TaHfW3 (space group I4mm) by SevenNet-l3i5 (machine-learned potential) => volume 17.6 Å³/atom
ordered Sr0.5Ca0.5GeO3 (space group Pmma, no. 51), 2 + 2 superlattice by DFT-HSE06 => volume 10.7 Å³/atom
AuPt2Zn (space group I-4m2), -3% biaxial strain in the (001) plane by DFT-PBEsol => volume 14.9 Å³/atom
MgAu2F8 (space group I422, no. 97) by DFT-PBEsol => volume 13.3 Å³/atom [experimental value: MgAu2F8 (P21/c): volume = 14.02 Å³/atom (diffraction)]
ZrCu5 (space group F-43m, no. 216) by DFT-PBEsol => volume 13.0 Å³/atom
CsBeNpTe3 (space group P21/m, no. 11) by r2SCAN+rVV10 => volume 37.1 Å³/atom
SrPd4Ge (space group C2/m, no. 12) by DFT-r2SCAN => volume 19.0 Å³/atom
Pd6AlSn2 (space group P-62m) by DFT-r2SCAN => volume 16.2 Å³/atom